DFT results

monoclinic Ta₅Nb₅Rh₂ (#12) | r2SCAN | interband ε2 (3 eV) 16 | interband ε2 (5 eV) 16
PbFCl-type praseodymium oxychloride (#129) | r2SCAN | bulk modulus 82 GPa
monoclinic Mn₂Zr₃S₈ (#12) | r2SCAN shifted to the HSE06 gap | refractive index at long wavelengths 2.90 | electronic permittivity 8.40 | refractive index at 589 nm 3.58 | birefringence at long wavelengths 0.098 | birefringence at 589 nm 0.246 | onset of direct absorption at 1 per μm 1.80 eV
kröhnkite-type Na₂Cd(SeO₄)₂·2H₂O | r2SCAN | elastic constant (C44) 13.7 GPa | elastic constant (C55) 27.8 GPa | elastic constant (C66) 19.2 GPa | elastic constant (C15) -5.0 GPa | elastic constant (C25) 2.3 GPa | elastic constant (C35) -3.1 GPa
trigonal LaZnGeH(11-22) surface (#156) | r2SCAN+rVV10 (remark: may be polar) | surface energy 1.36 J/m2
TbGa6 (P4/nbm) | r2SCAN | unscreened plasma energy of free electrons 4.54 eV | least unscreened plasma energy over polarisations 2.80 eV | lowest plasmon 14.15 eV | plasmonic quality −ε1/ε2 at 633 nm 0.01 | sunlight absorbed by an opaque piece 35 % | daylight through a 10 nm film 12 %
orthorhombic PuTa₃O₁₀ (#70) | r2SCAN+U | energy above hull 0.0 meV/atom | density 8.25 g/cm³
cubic WMoCr₄ (#216) | r2SCAN | field gradient Vzz (W) 0.00 ×10²¹ V/m² | field gradient Vzz (Mo) 0.00 ×10²¹ V/m² | field gradient Vzz (Cr) -1.96 ×10²¹ V/m² | field gradient's asymmetry (Cr) 0.00 | quadrupole coupling size (Cr) 7.09 MHz | highest NQR line (Cr) 3.55 MHz
cubic AgZn₄Al (#216) | r2SCAN | reflectance (450 nm) 80 % | reflectance (550 nm) 80 % | reflectance (633 nm) 77 % | reflectance (650 nm) 77 %
trigonal Ba₂NiC₂ (#164) | r2SCAN | mean Bader basin volume (Ba) 30.8 Å³ | mean Bader basin volume (Ni) 22.1 Å³ | mean Bader basin volume (C) 15.2 Å³
monoclinic Yb₂AmTaO₆ (#14) | HSE06 | calculated least direct gap 0.67 eV
trigonal Tl₃PbCd₂F₉ (#164) | r2SCAN | electron mass (in the ab plane) 1.4 m_e | electron mass (along c) 0.87 m_e
orthorhombic lanthanum ferrite(001) surface, top layer 2 O, then O, from the bulk band edges | r2SCAN+U | surface electron affinity 3.00 eV
SrNiGa (C2/m) | r2SCAN | mean Bader charge (Sr) 1.28 e | mean Bader charge (Ni) -0.85 e | mean Bader charge (Ga) -0.44 e
tetragonal HfFeRh₄Zn₂ (#123) | r2SCAN | sizes of spin moments (with spin-orbit coupling, Fe) 3.43 μB | sizes of spin moments (with spin-orbit coupling, Rh) 0.35 μB | net spin moment (with spin-orbit coupling) 4.39 μB per formula unit
ScZrRuRh (F-43m) | MACE-MPA-0 (machine-learned potential) | lowest optical phonon at the zone centre (negative if imaginary) 160.1 cm⁻¹
rhombohedral Sc₂InYN₄ (#166) | mBJ | hole mass (harmonic mean over directions) 0.482 m_e
orthorhombic CuFeO₂ (cuprous ferrite) (#33) | HSE06 | net magnetic moment 0.00 μB/atom; vs experiment: CuFeO2 (delafossite, rhombohedral, R-3m): saturation moment per atom = 1.25 μB (powder, in a saturating field, 8 K, pulsed-field magnetization)
monoclinic GeP₇ (#14) | r2SCAN + spin-orbit coupling (remark: The undoped crystal's own electrons and holes change the coefficient by 10 μV/K or more up to 10¹⁹ per cm³ at 900 K, and the second set's often at heavier doping and lower temperature too. Those values hang on the gap, and on giving electrons and holes the same relaxation time. r2SCAN usually makes a gap too narrow. HSE06 gives these bands a gap of 1.12 eV) | undoped conductivity over relaxation time (best conducting, 600 K) 0.0059 ×10¹⁸ per Ω m s | undoped conductivity over relaxation time (best conducting, 900 K) 0.13 ×10¹⁸ per Ω m s | undoped conductivity over relaxation time (second, 600 K) 0.0048 ×10¹⁸ per Ω m s | undoped conductivity over relaxation time (second, 900 K) 0.098 ×10¹⁸ per Ω m s | undoped conductivity over relaxation time (third, 600 K) 0.0023 ×10¹⁸ per Ω m s | undoped conductivity over relaxation time (third, 900 K) 0.047 ×10¹⁸ per Ω m s
rhombohedral HgMn₃O₇ (#148) | r2SCAN+U | magnetisation 0.78 T
Cs3Tb2US6 (C2/m) | r2SCAN+rVV10 | net moment without 4f moments 3 μB per formula unit | magnetisation without 4f moments 0.099 T | spin polarisation at Fermi level percent without 4f moments 86
rhombohedral Hf₂InN (#166), B substitutional on N, 1 in every 7 substituted | PBEsol (remark: doubtful) | substitution energy 1.72 eV
cubic Ge₂SiN₄ (#227), (001)-plane biaxial strain: -2.25% | HSE06@PBE | calculated smallest direct gap 2.780 eV
AlVNb2O8 (Cm), spins ferromagnetic | r2SCAN | lattice constant a 12.37 Å | lattice constant b 3.793 Å | lattice constant c 6.582 Å | density 4.421 g/cm³ | mean distance to the nearest neighbour 1.879 Å | β of the conventional cell 107.7 °
monoclinic NH₄GdP₄O₁₂ (#15) | r2SCAN (remark: without LO-TO splitting) | highest zone-center phonon frequency 3372 cm-1
Mg3ZnSe3Te (Cm) | r2SCAN | mean electron effective mass 0.21 m_e
trigonal Ta₂W₃Ru₄ (#164) | PBEsol | lowest optical phonon at the zone centre (negative if imaginary) 55.84 cm⁻¹
monoclinic CaLa₂Se₄ (#10) | r2SCAN+rVV10 | electron mass (along [101]) 0.35 m_e | electron mass (along b) 0.37 m_e | electron mass (along [10−1]) 3.2 m_e
monoclinic MoTe₃O₁₂(001) surface (#4) | HSE06, as a correction to r2SCAN+rVV10 | surface ionisation energy by HSE06 10.45 eV | surface electron affinity by HSE06 at the most stable face 7.29 eV
half-Heusler lithium zinc arsenide | r2SCAN shifted to the HSE06 gap | direct absorption at 589 nm 4.7 per μm | efficiency of an ideal solar cell 0.5 μm thick by direct absorption 28.3 %
hexagonal Ti₂Mn₂GaC₃ (#194), double counting: fixed, bands: r2scan, kelvin: 600 | r2SCAN+DMFT at 600 K with a fixed double counting | magnetic ions' share of the states at the poorer edge of the gap by DMFT, taken as 0 if there is no gap or a wide band sets it 0.00 %
monoclinic Zn₃TeSe₂ (#9), evaluated at temperature T = 300 K | r2SCAN+rVV10 | lattice thermal conductivity (a) 12 W/(m K) | lattice thermal conductivity (b) 10 W/(m K) | lattice thermal conductivity (c) 12 W/(m K)